Calculated properties

tetragonal PbTiO3 [P4mm] / GGA-PBEsol (remark: without LO-TO splitting) / top zone-centre optical mode 678 1/cm [experiment: highest zone-centre phonon = 626.8 cm⁻¹ (tetragonal perovskite, ceramic, 300 K, unpolarised Raman)]
Mg2STe [P-4m2] / GGA-PBEsol (remark: without LO-TO splitting) / top zone-centre optical mode 303 1/cm
molybdenum zirconium nitride Mo3ZrN4 [P-6m2] / SevenNet-0 (machine-learned potential) (remark: without LO-TO splitting) / top zone-centre optical mode 591 1/cm
Lu2AgCuTe4 [P2/m] / r2SCAN+rVV10 (remark: without LO-TO splitting) / top zone-centre optical mode 171 1/cm
Ta-Cu-Ga compound TaCu2Ga [Fm-3m] / GGA-PBEsol (remark: without LO-TO splitting) / top zone-centre optical mode 190 1/cm
Au-Ga compound AuGa2 [Fm-3m], 5 GPa / WC (remark: without LO-TO splitting) / top zone-centre optical mode 170 1/cm
Al2BP3 [I-4m2], +0.5% uniaxial strain along [100] / GGA-PBEsol (remark: without LO-TO splitting) / top zone-centre optical mode 638 1/cm
Mg3NF3 [Pm-3m], +1.2% biaxial strain in the (111) plane / GGA-PBEsol (remark: without LO-TO splitting) / top zone-centre optical mode 570 1/cm
calcium zinc phosphide CaZn2P2 [P-3m1], ε_[0001] = -2%, uniaxial / GGA-PBEsol (remark: without LO-TO splitting) / top zone-centre optical mode 305 1/cm
rubidium titanium fluoride RbTiF5 [Pmmn] / r²SCAN (remark: without LO-TO splitting) / top zone-centre optical mode 690 1/cm
beta-Sn [I41/amd], at 4.5 GPa / GFN1-xTB (tight binding) (remark: without LO-TO splitting) / top zone-centre optical mode 223 1/cm [experiment: Sn (β-Sn, I41/amd) at ambient pressure: highest zone-centre phonon = 132.5 cm⁻¹ (Γ5 mode, neutron scattering)]
cubic GeTiO3 / SevenNet-0 (machine-learned potential) (remark: without LO-TO splitting) / top zone-centre optical mode 531 1/cm
calcium aluminum sulfide CaAl2S4 [I-4] / r²SCAN (remark: without LO-TO splitting) / top zone-centre optical mode 470 1/cm
KAlF4 [Pnma] / r²SCAN (remark: without LO-TO splitting) / top zone-centre optical mode 707 1/cm
CsPdTlP2 [Cmcm] / r2SCAN+rVV10 (remark: without LO-TO splitting) / top zone-centre optical mode 501 1/cm
titanium aluminum nitride TiAlN [I-4m2] / GGA-PBEsol (remark: without LO-TO splitting) / top zone-centre optical mode 665 1/cm